Computed values

* Ga3AlP3N (space group Pmm2, no. 25): GFN1-xTB (tight binding) min. optical phonon freq. at Γ (imag. as negative) 79.90 1/cm
* C3H20Cl2N2O5Pt (space group P-1, no. 2), at 2 gigapascals: r2SCAN+D3(BJ) min. optical phonon freq. at Γ (imag. as negative) -110.8 1/cm
* Nb3CrAl2Si2 (space group P3m1): PET-OMat-S (machine-learned potential) min. optical phonon freq. at Γ (imag. as negative) 101.8 1/cm
* CaAuHg3 (space group I4mm, no. 107): GGA-PBEsol min. optical phonon freq. at Γ (imag. as negative) 34.96 1/cm
* Al4SiGe3P4 (space group Cm, no. 8), biaxially strained by +2% in the (001) plane: r²SCAN min. optical phonon freq. at Γ (imag. as negative) 75.89 1/cm
* Zr2MgAl (space group Cmmm, no. 65): GGA-PBEsol min. optical phonon freq. at Γ (imag. as negative) 90.53 1/cm, electron-phonon coupling parameter 0.363, mean free path l_e of conduction electrons at 300 K 5.368 nm
* TiCo2Ga (space group Fm-3m), +4.5% biaxial strain in the (001) plane, other dimensions held: SevenNet-l3i5 (machine-learned potential) min. optical phonon freq. at Γ (imag. as negative) 91.43 1/cm
* CuGeP2 (space group I-42d, no. 122), (001) plane strained biaxially by +2%, remaining dimensions unchanged: HSE min. optical phonon freq. at Γ (imag. as negative) 102.7 1/cm
* MgLuNO (space group Pmma, no. 51): BEEF-vdW min. optical phonon freq. at Γ (imag. as negative) 43.95 1/cm
* NaAgGa2S2Te2 (space group C2, no. 5): MACE-MPA-0+D3(BJ) (machine-learned potential) min. optical phonon freq. at Γ (imag. as negative) 39.21 1/cm
* Pd3Se (space group I-4, no. 82): PET-OMAD-S (machine-learned potential) min. optical phonon freq. at Γ (imag. as negative) 39.16 1/cm
* Ge2Sn2S3Se (space group R3m), +2.25% shear strain between [1-100] and [0001]: r²SCAN (remark: doubtful: it relaxed to a cell whose proportions differ from the given one's by over 8%) min. optical phonon freq. at Γ (imag. as negative) 37.51 1/cm
* CdZnPb2Sb4 (space group I-4, no. 82): r²SCAN min. optical phonon freq. at Γ (imag. as negative) 33.31 1/cm
* CsRbLi2S2 (space group P4mm, no. 99): GGA-PBEsol min. optical phonon freq. at Γ (imag. as negative) 66.21 1/cm, ⟨ε_∞⟩ 4.118, static refractive index n(0) averaged over directions 2.029, signed birefringence (n_ε − n_ω) -0.047
* MnP-type NiSi (space group Pnma, no. 62), uniaxially strained by +2% along [100], zero transverse strain: r²SCAN min. optical phonon freq. at Γ (imag. as negative) 159.6 1/cm
* ZrCo5 (space group P6/mmm, no. 191): MACE-MPA-0 (machine-learned potential) min. optical phonon freq. at Γ (imag. as negative) 68.36 1/cm
* Mn2Co4Al3In3 (space group I4/mmm): r²SCAN min. optical phonon freq. at Γ (imag. as negative) 85.35 1/cm
* ZrTiVN3 (space group P312, no. 149): GGA-PBEsol min. optical phonon freq. at Γ (imag. as negative) 162.6 1/cm
* β-Si3N4, [0001] axis strained uniaxially by +2%: GGA-PBEsol min. optical phonon freq. at Γ (imag. as negative) 169.8 1/cm, mean phonon thermal conductivity κ_ph at a temperature of 300 K 155.1 W m-1 K-1, phonon thermal conductivity κ_ph in the plane normal to c at 300 K 105.5 W m-1 K-1, lattice thermal conductivity κ_L along c at 300 K 254.4 W m-1 K-1, average lattice thermal conductivity of the isotopically pure crystal at 300 K 161.9 W m-1 K-1 [expt.: unstrained Si3N4 (P63/m): thermal conductivity 69 W/(m K) (in the basal plane, 300 K); unstrained Si3N4 (β, P63/m): thermal conductivity 0.3 W/(cm K) (ceramic, 298 K, hot-pressed), thermal conductivity 180 W/(m K) (along c, individual grain in sintered ceramic, thermoreflectance microscopy)]
* In3Ga3P4Sb2 (space group P3m1, no. 156), [11-20], [1-100] shear strain component = +3%: PET-OMat-S (machine-learned potential) min. optical phonon freq. at Γ (imag. as negative) 27.12 1/cm
* CdZn5Se3Te3 (space group P3m1, no. 156): PET-OMAD-S (machine-learned potential) min. optical phonon freq. at Γ (imag. as negative) 23.49 1/cm, mean phonon thermal conductivity κ_ph at a temperature of 300 K 3.063 W m-1 K-1, phonon thermal conductivity κ_ph in the plane normal to c at 300 K 3.619 W m-1 K-1, lattice thermal conductivity κ_L along c at 300 K 1.952 W m-1 K-1, average lattice thermal conductivity of the isotopically pure crystal at 300 K 3.141 W m-1 K-1
* In5P2As3 (space group I-4m2, no. 119): GGA-PBEsol min. optical phonon freq. at Γ (imag. as negative) 43.56 1/cm
* Ba2OTe (space group P4/nmm, no. 129): r²SCAN min. optical phonon freq. at Γ (imag. as negative) 36.55 1/cm, ⟨ε_∞⟩ 4.835, static refractive index n(0) averaged over directions 2.199, signed birefringence (n_ε − n_ω) -0.073
* Mg2HgZn2Te5 (space group R3m, no. 160): r²SCAN min. optical phonon freq. at Γ (imag. as negative) 19.51 1/cm
* C15 NbCr2 (space group Fd-3m, no. 227), [110] axis strained uniaxially by -1.2%: GGA-PBEsol min. optical phonon freq. at Γ (imag. as negative) 194.2 1/cm
* LuZnPO (space group R-3m, no. 166), [1-100] axis strained uniaxially by -0.8%: r²SCAN min. optical phonon freq. at Γ (imag. as negative) 81.42 1/cm, ⟨ε_∞⟩ 7.780, static refractive index n(0) averaged over directions 2.789
* Hg2Zn4TeSSe4 (space group C2, no. 5): GGA-PBEsol min. optical phonon freq. at Γ (imag. as negative) 23.15 1/cm
* InGaAl3As5 (space group Imm2): PET-MAD-S 1.6 (machine-learned potential) min. optical phonon freq. at Γ (imag. as negative) 53.77 1/cm
* ZrNi3Si2 (space group P6/mmm, no. 191): HISS (remark: doubtful) min. optical phonon freq. at Γ (imag. as negative) 117.4 1/cm
* Pb3SnSTe3 (space group R3m), +2% uniaxial strain along [0001], other dimensions held: GGA-PBEsol min. optical phonon freq. at Γ (imag. as negative) 30.14 1/cm
* FeNi3 (space group I4/mmm, no. 139), in the unit cell of FePd3: r²SCAN min. optical phonon freq. at Γ (imag. as negative) -214.4 1/cm
* CdGa3 (space group P4/mmm, no. 123): PET-OMAD-S (machine-learned potential) min. optical phonon freq. at Γ (imag. as negative) 47.37 1/cm